| formula | space group | case | theory | result | experiment |
|---|---|---|---|---|---|
| SrMg₅Sb₄ | P-3m1 | at 300 K | r²SCAN+rVV10 | cubic forces at classical thermal displacements percent of harmonic 22; four phonon percent of heat carrying phonons scattering 14; tunnelling percent of conductivity 12 | - |
| Bi₃SbS₆ | P2₁/m | - | HSE06 with spin–orbit coupling | undoped Seebeck coefficient with scattering by density of states (600 K) -957 μV/K; undoped Seebeck coefficient with scattering by density of states (900 K) -643 μV/K | - |
| Am₂O₂Br | C2/m | - | r2SCAN meta-GGA | elastic constant (C11) 105 GPa; elastic constant (C12) 44.3 GPa; elastic constant (C13) 32.3 GPa; elastic constant (C22) 102 GPa; elastic constant (C23) 40.7 GPa; elastic constant (C33) 81.1 GPa | - |
| C₁₈H₂₀CuN₂O₄ | P-1 | - | r²SCAN+rVV10 | volume 8.6 Å³/atom | volume = 9.03 Å³/atom (100 K, diffraction) |